Crystal	Space group	Case	Method	Remark	Result	experiment
trigonal VWCl6	P-31m	-	r²SCAN+U+rVV10	-	net spin moment 0.00 Bohr magnetons per atom	-
trigonal TiVCN	P3m1	-	GGA-PBEsol	-	lowest zone-center optical phonon frequency (negative if imaginary) 196.7 cm-1	-
cubic CuAl3	Pm-3m	-	GGA-PBEsol	-	cell volume per atom 14.8 Å³/atom	-
Li2TiH6	P-62m	-	DD-r²SCANH	-	excess of the smallest direct bandgap over the fundamental bandgap at the DD-r2SCANH level 0.31 eV	-
orthorhombic VOBr2	Imm2	-	HSE06+D3	-	calculated Eg^dir 2.93 eV; density ρ 4.56 g/cm³	-
monoclinic Pb3(CO3)2F2	C2	-	HSE	-	calculated Eg^dir 5.28 eV	-
orthorhombic KNaNi2O4	Pmm2	-	r²SCAN+U	-	density ρ 3.85 g/cm³	-
tetragonal YOF	I-4m2	-	r²SCAN	-	density ρ 3.90 g/cm³; signed distance to the hull of all other phases (positive above) 288 meV atom⁻¹; cohesive energy per atom 6.53 eV/atom	YOF (phase not stated): density = 5.18 g/cm³
tetragonal TiTaAl2	P4/mmm	-	r²SCAN	doubtful	average Fermi velocity 4.132 10⁵ m/s	-
TiNiGe half-Heusler	-	-	LDA	-	lowest zone-center optical phonon frequency (negative if imaginary) 253.1 cm-1	-
tetragonal NaMgAs	P4/nmm	-	LDA	-	calculated lowest direct band-gap energy E_dir 0.887 eV	-
tetragonal CaTl3	I4/mmm	-	r²SCAN	-	bulk modulus B 36 GPa	-
triclinic BaAl2TeBr6	P1	-	r²SCAN	-	high-frequency dielectric constant 3.28	-
KCl	-	under 8 GPa	GGA-PBEsol	doubtful	isotropically averaged linear thermal expansion coefficient (TEC) at 300 K 11.21 ×10⁻⁶ K⁻¹; Grüneisen parameter at 300 K 1.114	KCl (Fm-3m) at ambient pressure: linear thermal expansion coefficient = 36.5 10⁻⁶/K (300 K), Grüneisen parameter = 1.6 (298.15 K, thermodynamic)
Al4Sb3As	P-43m	-	LDA	doubtful	static k value 13.2	-
Mn2CoZn2	I4/mmm	-	r²SCAN	-	largest local moment 3.63 μB; μ0M 0.00 T; unsigned degree of spin polarisation at EF 0.0 %; energy change from FM to the most stable non-FM ordering -6 meV per magnetic atom	-